Measured properties

When Mg3Bi2 (P-3m1, Z = 1) is measured, the unit cell volume is 138 Å³.
When Er4Si2S3O7 (I41/amd, 128 atoms per cell, diffraction) is measured, the unit cell volume is 1820 Å³.
Researchers measured Gd4RhIn (F-43m, 96 atoms per cell, X-ray diffraction) and found that its unit cell volume is 2580 Å³.
When LaSb2 (Cmce, Z = 8, 300 K, synchrotron powder X-ray diffraction) is measured, the unit cell volume is 730 Å³.
Researchers measured ZrS2 (P-3m1, 3 atoms per cell) and found that its unit cell volume is 68 Å³.
Researchers measured SiC (15R, R3m, hexagonal axes, 30 atoms per cell) and found that its unit cell volume is 310 Å³.
Researchers measured Cs2NaGdCl6 (Fm-3m, Z = 4, X-ray powder diffraction) and found that its unit cell volume is 1260 Å³.
Researchers measured ThO (rock-salt, Fm-3m, Z = 4, powder, metastable, poorly crystallised, in mixture with ThO2, X-ray diffraction) and found that its unit cell volume is 149 Å³.